Formula & Symmetry & System & lab value & Theory & Remark & Result \\
\hline
Ba$_2$Sn & Pnma & - & - & r²SCAN+rVV10 & - & formation energy per atom -0.79 eV per atom \\
fluorite-type MgF$_2$ & - & - & MgF2 (P42/mnm): refractive index = 1.384 (at 400 nm) & HSE06+BSE & - & binding energy of the first direct exciton 1.361 eV; photon energy of the first optically allowed exciton resonance 8.031 eV; index of refraction at 589 nm (excitons included) 1.472 \\
Pd6Cu5Zn & Cmmm & - & - & DFT (r2SCAN) & - & ⟨V$_{Bader}$⟩(Pd) 15.7 Å³; ⟨V$_{Bader}$⟩(Cu) 10.9 Å³; ⟨V$_{Bader}$⟩(Zn) 10.7 Å³ \\
ScHfZn$_2$ & P4/mmm & - & - & DFT (r2SCAN) & - & principal EFG component V$_{zz}$ at the Sc site -1.19 ×10²¹ V/m²; quadrupole asymmetry parameter for scandium 0.00; Sc quadrupolar coupling constant C$_Q$ (absolute value) 6.32 MHz; highest Sc NQR frequency 1.35 MHz; principal EFG component V$_{zz}$ at the Hf site 5.77 ×10²¹ V/m²; quadrupole asymmetry parameter for hafnium 0.00 \\
MnCrTe$_3$ & R$\bar{3}$ & - & - & r²SCAN+rVV10 & - & absolute value of the spin moment μ$_S$ at the Mn site (SOC included) 4.10 μB; absolute value of the spin moment μ$_S$ at the Cr site (SOC included) 3.30 μB; absolute value of the spin moment μ$_S$ at the Te site (SOC included) 0.17 μB; net μ$_{spin}$ (SOC) 7.08 μB per formula unit \\
tetragonal NbP(103)/tetragonal CuInS$_2$(101) & - & - & - & r²SCAN+rVV10 & this method failed a lab check: work of separation & work of separation 1.03 J m-2 \\
SrMgPd$_2$Zn & I$\bar{4}$m2 & - & - & DFT (r2SCAN) & - & stiffness coefficient c$_{11}$ 93.2 GPa; stiffness coefficient c$_{12}$ 45.4 GPa; stiffness coefficient c$_{13}$ 63.5 GPa; stiffness coefficient c$_{33}$ 98.7 GPa; stiffness coefficient c$_{44}$ 28.8 GPa; stiffness coefficient c$_{66}$ 24.0 GPa \\
Ge(110) with a ZrC overlayer & - & - & - & r²SCAN with HSE06 band edges & this method failed its lab check & n-type barrier height 0.49 eV; p-type barrier height 0.16 eV \\
spinel MnFe$_2$O$_4$ & Fd$\bar{3}$m & structure optimized with r2SCAN+U & MnFe2O4 (Fd-3m): optical gap = 1.5 eV (nanostructure, 6 nm, diffuse reflectance) & PBE0 & - & calculated energy gap 2.36 eV \\
Ba2CaAg3Sn4 & P-4m2 & - & - & DFT (r2SCAN) & - & density of states at the Fermi energy including spin-orbit interaction 0.62 per eV per atom \\
ThOTe & P4/nmm & - & a = 4.11, c = 7.52 Å & r²SCAN+D4 & - & cell length a 4.126 Å; lattice parameter c 7.690 Å \\
Nb$_3$CoNi$_2$Si$_3$ & P3m1 & +0.5% equibiaxial strain in (0001) & - & LAK & doubtful: the average over energy may be far from the value at the Fermi level itself, and can even change the other way & D(E) averaged from about 0.2 eV below to about 0.2 eV above E$_F$ 0.453 states/eV per atom \\
amorphous Fe–W–B alloy (71 at.% Fe, 15 at.% W and 14 at.% B) & - & - & - & DFT (r2SCAN) & a learned potential made the glass & harmonic heat capacity at 100 K 0.179 J/g·K; harmonic heat capacity at 150 K 0.245 J/g·K; harmonic heat capacity at 200 K 0.283 J/g·K; harmonic heat capacity at 250 K 0.306 J/g·K; harmonic heat capacity at 300 K 0.320 J/g·K; harmonic heat capacity at 400 K 0.337 J/g·K \\
Sr2Au3P & Pmm2 & - & - & DFT (r2SCAN) & - & 450 nm reflectance 40 %; 550 nm reflectance 34 %; 633 nm reflectance 37 %; 650 nm reflectance 38 % \\
Y$_2$ZrN$_3$ & C2/m & - & - & derived from r²SCAN and from the RPA on formation and cohesion (on r²SCAN's orbitals) & - & abs(ΔE$_f$(RPA) − ΔE$_f$(DFT)) 0.062 eV per atom \\
CuSbS & Pmn2$_1$ & - & - & MACE-MPA-0 (machine-learned potential) & - & arithmetic mean of the Voigt and Reuss shear moduli 21.18 GPa; VRH-averaged elastic modulus E 57.61 GPa; Poisson's ratio (Voigt–Reuss–Hill average) 0.360; isotropic aggregate V$_P$ 3.988 km s⁻¹; polycrystalline transverse sound velocity 1.865 km s⁻¹; Debye characteristic temperature from elastic data 231.2 K \\
La2MgSiO6 & R-3 & - & - & DFT (r2SCAN) & without LO-TO splitting & highest-frequency Γ mode without LO–TO splitting 772 cm-1 \\
PbZn$_3$SSe$_3$ & P3m1 & - & - & hybrid DFT (HSE06) & - & atomic volume 25.4 Å³ per atom \\
Lu$_6$TeO$_{12}$ & R$\bar{3}$ & - & - & DFT (r2SCAN) & - & crystallographic density D$_x$ 9.24 g/cm³; energy relative to competing phases -37 meV/atom; atomization energy per atom 6.61 eV per atom \\
perovskite YScO$_3$(100)/cubic Ir(100) & - & - & - & r²SCAN+rVV10 & this method missed its lab check & film's out-of-plane static permittivity 20.2 \\
Ag₂CuTaTe₄ & P4̄2m & - & - & r²SCAN+rVV10 and r²SCAN & - & largest longitudinal piezoelectric stress constant 0.11 C/m²; longitudinal piezoelectric d constant maximised over direction 4.7 pC/N; maximum shear piezoelectric response d$_{shear}$ 11.3 pC/N; absolute hydrostatic piezoelectric constant d$_h$ 0.0 pC/N; maximum longitudinal g coefficient 67.4 mV m/N; maximum k_t² 0.4 % \\
UVO5 & Pbcm & - & - & r²SCAN+U & - & magnetic moment 0.00 Bohr magnetons per atom \\
Nb$_2$V$_4$InSn(0 1 1) surface & Pmmn & - & - & DFT (r2SCAN) & - & surface energy σ 1.60 J m-2 \\
YFeSi$_3$ & I4mm & - & - & DFT (r2SCAN) & - & unscreened intraband plasma energy 3.67 eV; smallest eigenvalue of the unscreened plasma frequency tensor 3.32 eV; lowest bulk plasmon energy 17.95 eV; opaque-surface solar absorptance α$_{sol}$ 45 %; visible transmittance T$_{vis}$ at a film thickness of 10 nm 18 %; hyperbolic window width 0.00 eV \\
Cs3Sr4F12 & Im-3 & - & - & hybrid DFT (HSE06) & - & calculated energy gap 0.00 eV \\
ScGaN$_2$ & P2/m & - & - & DFT (r2SCAN) & - & magnetic moment 0.00 Bohr magnetons per atom \\
Hf$_6$Ni$_{16}$Ge$_7$(3 1 1) surface & Fm$\bar{3}$m & ISPIN = 1 & - & DFT (r2SCAN) & - & surface energy σ 2.29 J m-2 \\
BaMg$_4$Pd & Pmma & - & - & DFT (r2SCAN) & - & ρλ product along the least favorable axis 27.9 ×10⁻¹⁶ Ω m² \\
K$_2$CuCoF$_6$ & P4/mmm & - & - & r²SCAN+U & - & atomic volume 13.2 Å³ per atom \\
K2PtS2 & Cmc21 & at 1 GPa & - & DFT (r2SCAN) & without LO-TO splitting & highest-frequency Γ mode without LO–TO splitting 357 cm-1 \\
La$_2$Zn$_2$Ge & C2/m & - & - & DFT (r2SCAN) & - & lightness (L*) 81; a* value -3; colour coordinate b* 3; CIELAB chroma C* 4 \\
ScZrPd$_6$ & P4/mmm & - & - & DFT (r2SCAN) & - & principal EFG component V$_{zz}$ at the Sc site 0.21 ×10²¹ V/m²; quadrupole asymmetry parameter for scandium 0.00; Sc quadrupolar coupling constant C$_Q$ (absolute value) 1.11 MHz; highest Sc NQR frequency 0.237 MHz \\